Simulation summary

According to r²SCAN+U+rVV10, sinkankasite MnAl(HPO4)2(OH)·6H2O has a mean atomic volume of 8.4 A^3/atom. In the lab, it shows a volume of 8.69 Å³/atom (diffraction).

At the r2SCAN meta-GGA level, monoclinic Hf2Se3 in Cc, no. 9 shows a root mean square Fermi velocity of 4.30 10⁵ m/s, a Drude plasma frequency for E ∥ a of 3.50 eV, an ωp,b of 3.70 eV and a c-axis plasma frequency of 1.46 eV.

According to r2SCAN meta-GGA, a tetragonal Pt8Ru(110) slab in I4/mmm, no. 139 (11.7-Å-thick slab) has an average nearest-neighbor distance ⟨dNN⟩ of 2.703 Å, a z_max − z_min of the slab's atomic positions of 9.698 Å and a shortest interatomic distance d_min of 2.663 Å.

According to r2SCAN meta-GGA, Zn3SeS2 in Cc (at 600 K) has a κL ∥ a (within one 100 nm grain) of 4.1 W m-1 K-1, a b-axis lattice thermal conductivity of a single 100 nm grain of 3.7 W m-1 K-1 and a phonon thermal conductivity in the c direction inside one 100 nm grain of 4.1 W m-1 K-1.

According to r2SCAN meta-GGA, tetragonal CoCa2H5 in I4mm, no. 107 has a formation energy per atom of -0.56 eV per atom.

At the r2SCAN meta-GGA level, orthorhombic CuHf2Si3 in Amm2, no. 38 shows a mass per unit volume of 8.73 g/cm^3, an E_compound − E_competing phases of 234 meV atom⁻¹, a cohesion energy of 5.48 eV per atom and an electronic density of states at the Fermi level N(EF) of 0.50 per eV per atom.

At the r2SCAN meta-GGA level, BaF in R-3m shows a bulk modulus B of 32 GPa.

At the r2SCAN meta-GGA level, RhPtGa in Pnma shows a stiffness coefficient c11 of 284 GPa, a stiffness coefficient c12 of 171 GPa, a stiffness coefficient c13 of 161 GPa, a stiffness coefficient c22 of 321 GPa, a stiffness coefficient c23 of 197 GPa and a stiffness coefficient c33 of 331 GPa.

At the r2SCAN meta-GGA level, orthorhombic ZrScP in Pnma, no. 62 shows a Vzz(Sc) of -1.59 ×10²¹ V/m², a quadrupole asymmetry parameter for scandium of 0.58, a magnitude of e²qQ/h at the Sc site of 8.47 MHz, a highest zero-field quadrupole resonance frequency of the Sc nuclei of 1.75 MHz, a Vzz(Zr) of -3.02 ×10²¹ V/m² and a quadrupole asymmetry parameter for zirconium of 0.68.

At the r2SCAN meta-GGA level, monoclinic FeSi2 in C2/m, no. 12 shows a N(EF) of 0.31 per eV per atom.

According to r²SCAN+rVV10, orthorhombic C5H6IN3O2 in P212121, no. 19 has a formation energy per atom of -0.15 eV per atom.

According to r²SCAN+rVV10, the (001) surface of BaAu2GeSe4 in I222 (ending in AuSe2 over BaGe) has a surface energy γ of 0.42 J m-2.

At the r²SCAN+U+rVV10 level, trigonal Fe2AgCsI8 in P-3, no. 147 shows an absolute local spin moment on Fe including SOC of 3.78 μB.

According to r2SCAN meta-GGA, hexagonal Sn2Pd4YCa in P-6m2, no. 187 has a mean atoms-in-molecules (AIM) basin volume for Ca of 13.4 Å3, a mean atoms-in-molecules (AIM) basin volume for Y of 15.1 Å3, a mean atoms-in-molecules (AIM) basin volume for Pd of 22.2 Å3 and a mean atoms-in-molecules (AIM) basin volume for Sn of 23.1 Å3.

At the r2SCAN meta-GGA level, Mg3ScN3 in I4132 shows a mass per unit volume of 2.99 g/cm^3, an E_compound − E_competing phases of 188 meV atom⁻¹ and a cohesion energy of 4.45 eV per atom.

At the r2SCAN meta-GGA level, the Be–N complex (Be(Ga)–N(O)) in β-Ga2O3 in C2/m, no. 12 (remark: Be_Ga–N_O(+4) has rearranged away from the named sites; Be_Ga–N_O(+4) may not be converged; the host may rearrange around Be_Ga–N_O(+4)) shows a metastable (5+/4+) thermodynamic transition level above the valence band edge of -0.71 eV.

At the r²SCAN+rVV10 level, rhombohedral AuNiTe2 in R-3m, no. 166 shows a Ni 3d orbital occupancy per atom of 8.8, an occupied Ni 3d band centre relative to EF of -2.69 eV, an Au 5d orbital occupancy per atom of 9.7, an occupied Au 5d band centre relative to EF of -3.66 eV, a Te 5s orbital occupancy per atom of 1.8 and an occupied Te 5s band centre relative to EF of -11.98 eV.

At the r2SCAN meta-GGA level, tetragonal InRh2SrSi in P4/nmm, no. 129 shows an interband ε2 at 0.5 eV of 45, an interband ε2 at 0.75 eV of 54, an interband ε2 at 1 eV of 35, an interband ε2 at 1.25 eV of 25, an interband ε2 at 1.5 eV of 25 and an interband ε2 at 2 eV of 15.

At the r²SCAN0 level, triclinic SnAu2K2S4 in P-1, no. 2 (after r2SCAN+rVV10 structural relaxation) shows a calculated direct gap Eg^dir of 3.84 eV.

At the DFT (PBEsol) level, cubic Co2W in Fd-3m, no. 227 shows a mean atomic volume of 11.6 A^3/atom.

According to r²SCAN+rVV10 with HSE06 band edges, lead selenide (100) with a LaOS(201) overlayer has a valence band offset (LaOS relative to PbSe) of -0.52 eV.

According to DFT (PBEsol), rhombohedral InHCl2 in R-3m, no. 166 has a lowest q = 0 optical phonon frequency ν_opt (minus sign if imaginary) of 25.57 cm^-1, a mean electronic dielectric constant ε∞ of 3.107, a long-wavelength index of refraction (isotropic average) of 1.763 and a birefringence Δn (ne − no) of 0.077.

At the AM05 level, BaSrAu2As2 in P-3m1 (1 + 1 superlattice) shows a Voigt–Reuss–Hill shear modulus of 35.82 GPa, an E_Hill of 89.55 GPa, a highest Γ-point phonon frequency of the simulation cell of 158.3 cm^-1, an isotropic Poisson ratio (VRH) of 0.250, a longitudinal sound velocity vl (polycrystalline) of 3.583 km s⁻¹ and an isotropic aggregate VS of 2.069 km s⁻¹.

At the r²SCAN+rVV10 level, monoclinic Pu2UK2S6 in C2/m, no. 12 shows a formation energy per atom of -1.91 eV per atom.

At the r2SCAN meta-GGA level, monoclinic Al3InN4 in Cm, no. 8 shows a maximum longitudinal piezoelectric coefficient e33* of 1.13 C/m², a maximum longitudinal piezoelectric coefficient d33* of 4.4 pC/N, a largest shear component of the piezoelectric strain tensor of 7.1 pC/N, an abs(dh) of 0.4 pC/N, a longitudinal piezoelectric g constant maximised over direction of 47.5 mV m/N and a max. thickness-mode k² of 4.0 %.

At the PET-OMAD-S (machine-learned potential) level, galena (PbS) in Fm-3m, no. 225 ((111) biaxial strain, ε∥ = +2%, ε⊥ = 0) shows a lowest q = 0 optical phonon frequency ν_opt (minus sign if imaginary) of 22.71 cm^-1.

At the r2SCAN meta-GGA level, InWO3 in P-1 (no spin) shows a formation energy per atom of -1.83 eV per atom.

At the r2SCAN meta-GGA level, hexagonal In3Pt2NiLa3 in P-62m, no. 189 shows a ρ(300 K) of 78.0 μΩ·cm.

According to DFT (PBEsol), Sr2PtAl in Amm2 has a formation energy per atom of -0.57 eV per atom.

According to r²SCAN+rVV10, K2MoO2S2 in C2/c (at 300 K) has a 100 × F_cubic/F_harmonic at classical thermal displacements of 16, a percent 4-phonon contribution to τ⁻¹ of heat-carrying phonons of 16 and a percentage of lattice thermal conductivity from wave-like tunnelling of 15.

According to WC, tetragonal AlCo4Mn2Ge in P4/mmm, no. 123 (+3% uniaxial strain parallel to [001]) has a density of states N(E) averaged over approximately EF ± 0.2 eV of 0.428 states/eV per atom, a spin polarization near the Fermi level of 91.75 % and a maximum local spin moment of 2.780 μB.

At the r2SCAN meta-GGA level, Rb3LiTl2F9 in P-3m1 shows a wavelength of the reflectance dip of 480 nm and a reflectivity at the dip wavelength of 2 %.